Computed values

Calculations on PdTe2 in P-3m1 (-4.5% uniaxial strain along [11-20]) with PBEsol yield a density of states N(E) averaged over approximately E_F ± 0.2 eV of 0.475 states/eV per atom, a mean Fermi velocity ⟨v_F⟩ of 6.952 10⁵ m/s, a direction-averaged ω_p of 5.884 eV, a bulk resistivity × MFP, directional mean of 12.26 10⁻¹⁶ Ω m², an E(ε) − E(0) of 11.40 meV/atom and a uniaxial stress σ (positive in tension) of -3.235 GPa. Experimentally, PdTe2 (P-3m1) has a plasma energy of 4.5 eV (roughly, in the basal plane, at a low temperature, from the optical conductivity's spectral weight, on a single crystal). Calculations on cubic GaPd2Sc in Fm-3m with LDA yield a density of states N(E) averaged over approximately E_F ± 0.2 eV of 0.476 states/eV per atom and a mean Fermi velocity ⟨v_F⟩ of 6.212 10⁵ m/s.